Simulation summary

Crystal	Symmetry	observed	Theory	Remark	Result
monoclinic double perovskite Sr2YbNbO6	-	-	r2SCAN	-	largest atomic magnetic moment 0.94 μB; saturation magnetization 0.00 T
Hg2Pd3VSe6	P-3m1, No. 164	-	r2SCAN	-	largest atomic magnetic moment 1.70 μB; saturation magnetization 0.00 T; modulus of the electron spin polarization P(EF) 0.0 %; E(lowest non-FM order) − E(FM) -8 meV per magnetic atom
ZrTeI	Pmn21, No. 31	-	r²SCAN+rVV10	-	largest atomic magnetic moment 0.09 μB; saturation magnetization 0.01 T; modulus of the electron spin polarization P(EF) 45 %
RbBaNiO3	P21/m, No. 11	-	HSE06	-	largest atomic magnetic moment 1.89 μB; saturation magnetization 0.00 T; E(lowest non-FM order) − E(FM) -206 meV per magnetic atom
Pb2FeTaO6	P4/mmm, No. 123	Pb2FeTaO6 (alloy, R3m): ordered moment = 3.08 μB (for Fe, 10 K, neutron powder diffraction)	r²SCAN+U	-	largest atomic magnetic moment 3.86 μB; saturation magnetization 0.00 T; E(lowest non-FM order) − E(FM) -267.6 meV per magnetic atom
K2AuMoF6	P-3m1, No. 164	-	r²SCAN+U	-	largest atomic magnetic moment 1.71 μB; saturation magnetization 0.00 T; E(lowest non-FM order) − E(FM) -1 meV per magnetic atom
LiMnAs	P42/mmc	LiMnAs (P4/nmm): ordered moment = 3.72 μB (for Mn, at 1.6 K, by neutron diffraction, on a powder)	r2SCAN	-	largest atomic magnetic moment 4.11 μB; saturation magnetization 0.00 T
HfTiSi	I4/mmm	-	r2SCAN	-	largest atomic magnetic moment 0.63 μB; saturation magnetization 0.00 T; modulus of the electron spin polarization P(EF) 0.0 %; E(lowest non-FM order) − E(FM) -7 meV per magnetic atom
AgRuF6	R-3	-	PBE	-	largest atomic magnetic moment 1.53 μB; saturation magnetization 0.00 T; E(lowest non-FM order) − E(FM) -3 meV per magnetic atom
Sm3Bi	Pm-3m	-	r2SCAN	4f moments left out	largest atomic magnetic moment 0.09 μB; saturation magnetization 0.04 T; modulus of the electron spin polarization P(EF) 10 %; E(lowest non-FM order) − E(FM) 1 meV per magnetic atom
YMnPd2Sb2	P-4m2, No. 115	-	PBE	-	largest atomic magnetic moment 4.08 μB; saturation magnetization 0.36 T; modulus of the electron spin polarization P(EF) 48 %; E(lowest non-FM order) − E(FM) 56 meV per magnetic atom
CsAgNiF6	Imma, No. 74	-	r²SCAN+U	-	largest atomic magnetic moment 1.54 μB; saturation magnetization 0.00 T; modulus of the electron spin polarization P(EF) 100 %
CaFeO3	P-1, No. 2	CaFeO3 (Pnma): ordered moment = 3.5 μB (for Fe, the larger of two Fe moments, in a spiral model, at 15 K, by neutron diffraction, on a powder)	r²SCAN+U	-	largest atomic magnetic moment 3.25 μB; saturation magnetization 0.00 T; E(lowest non-FM order) − E(FM) -66 meV per magnetic atom
Ni6Mn3Se4S4	R3m	-	PBE	-	largest atomic magnetic moment 2.43 μB; saturation magnetization 0.00 T; modulus of the electron spin polarization P(EF) 0.0 %; E(lowest non-FM order) − E(FM) -49 meV per magnetic atom
Tl3V2Br9	P-3m1, No. 164	-	r²SCAN+U+rVV10	-	largest atomic magnetic moment 1.80 μB; saturation magnetization 0.00 T; E(lowest non-FM order) − E(FM) -1 meV per magnetic atom
Mg2FeTaO6	R3, No. 146	-	r²SCAN+U	-	largest atomic magnetic moment 3.95 μB; saturation magnetization 0.00 T; E(lowest non-FM order) − E(FM) -6.1 meV per magnetic atom
CrS	P42/mmc, No. 131	CrS (monoclinic, C2/c): ordered moment = 3.4 μB (for Cr, neutron diffraction)	PBE	-	largest atomic magnetic moment 3.12 μB; saturation magnetization 0.00 T; E(lowest non-FM order) − E(FM) -78.8 meV per magnetic atom
Th13Co8Au6Pb13	R3, No. 146	-	r2SCAN	-	largest atomic magnetic moment 1.80 μB; E(lowest non-FM order) − E(FM) -2 meV per magnetic atom
Mn2FeGe	Cmcm, No. 63	-	r2SCAN	-	largest atomic magnetic moment 3.18 μB; saturation magnetization 1.92 T; modulus of the electron spin polarization P(EF) 14 %; E(lowest non-FM order) − E(FM) 18 meV per magnetic atom
LiCrVSe3	R-3, No. 148	-	r²SCAN+rVV10	-	largest atomic magnetic moment 2.72 μB; saturation magnetization 0.00 T; E(lowest non-FM order) − E(FM) -35 meV per magnetic atom
Cs2WI6	I4/mmm, No. 139	-	r²SCAN+rVV10	the magnetic order is undecided	largest atomic magnetic moment 1.43 μB; saturation magnetization 0.00 T; E(lowest non-FM order) − E(FM) -2 meV per magnetic atom
FeF3	R-3, No. 148	FeF3 (R-3c): saturation magnetisation = 0.004 T (300 K, weak net moment of antiferromagnet); FeF3 (pyrochlore, Fd-3m): ordered moment = 3.32 μB (for Fe, neutron diffraction)	r²SCAN+U	-	largest atomic magnetic moment 4.09 μB; saturation magnetization 0.00 T; E(lowest non-FM order) − E(FM) -9 meV per magnetic atom
U2Mn	P6/mmm, No. 191	-	r2SCAN	-	largest atomic magnetic moment 3.16 μB; saturation magnetization 0.42 T; modulus of the electron spin polarization P(EF) 19 %; E(lowest non-FM order) − E(FM) 27.8 meV per magnetic atom
chalcopyrite-type AgFeS2	-	-	r2SCAN	-	largest atomic magnetic moment 3.39 μB; saturation magnetization 0.00 T
KFeBr4	I-42m	-	r²SCAN+U+rVV10	-	largest atomic magnetic moment 3.90 μB; saturation magnetization 0.28 T; E(lowest non-FM order) − E(FM) 2 meV per magnetic atom
KCoTaCl7	P42/mmc, No. 131	-	r²SCAN+rVV10	the magnetic order is undecided	largest atomic magnetic moment 2.53 μB; saturation magnetization 0.18 T; modulus of the electron spin polarization P(EF) 20 %
ScRu2Si2	Pbcm, No. 57	-	r2SCAN	-	largest atomic magnetic moment 0.66 μB; saturation magnetization 0.00 T; modulus of the electron spin polarization P(EF) 0.0 %; E(lowest non-FM order) − E(FM) -10 meV per magnetic atom
Np3Rh3Ga8	Imm2, No. 44	-	r2SCAN	-	largest atomic magnetic moment 3.68 μB; saturation magnetization 0.00 T; modulus of the electron spin polarization P(EF) 0.0 %
BaFe2TeSe2	Pm, No. 6	-	r2SCAN	-	largest atomic magnetic moment 3.21 μB; E(lowest non-FM order) − E(FM) -158 meV per magnetic atom
K5UP4	Cmc21, No. 36	-	PBE	-	largest atomic magnetic moment 0.14 μB; saturation magnetization 0.02 T; modulus of the electron spin polarization P(EF) 22 %; E(lowest non-FM order) − E(FM) 16 meV per magnetic atom
Rb2AgFeCl6	R-3m, No. 166	-	r²SCAN+rVV10	-	largest atomic magnetic moment 3.94 μB; saturation magnetization 0.00 T; E(lowest non-FM order) − E(FM) -32 meV per magnetic atom
rhombohedral Cr2Se3	R-3, No. 148	ordered moment = 2.6 μB (for Cr, 6.5 K, quoted from the magnetic structure study of Adachi et al.)	r²SCAN+rVV10	-	largest atomic magnetic moment 2.99 μB; saturation magnetization 0.70 T; modulus of the electron spin polarization P(EF) 99 %; E(lowest non-FM order) − E(FM) 7 meV per magnetic atom